Formula, Symmetry, Functional, Remark, Formation energy [eV per atom], measured
Al2N6W3, No. 193, DFT (r2SCAN), -, -0.97, -
GaMgNi2, No. 225, DFT (r2SCAN), -, -0.30, -
Al3GaSeTe5, No. 6, SCAN+rVV10, doubtful: it includes the strain energy of another functional's geometry, -0.44, -
rutile O2Ru, -, DFT (r2SCAN), -, -1.22, "formation enthalpy -313.5 kJ/mol (298.15 K, solid-electrolyte emf with measured heat capacities)"
CdPt2Al, P4/mmm, DFT-PBEsol, -, -0.74, -
C15 Laves phase CeIr2, -, DFT (r2SCAN), -, -0.83, -
C12H2AgBr2N4, No. 2, r2SCAN+rVV10, -, 0.34, -
Hf2N3Ti2, No. 12, DFT (r2SCAN), -, -1.77, -
Au2CoIrLa8, No. 10, DFT (r2SCAN), -, -0.42, -
CeNa3Te6Zr2, No. 12, r2SCAN+rVV10, -, -1.22, -
Cu2GdLiP2, No. 164, DFT (r2SCAN), -, -0.90, -
PtSTe3Ti, No. 6, HSE06+D3(BJ), -, -0.75, -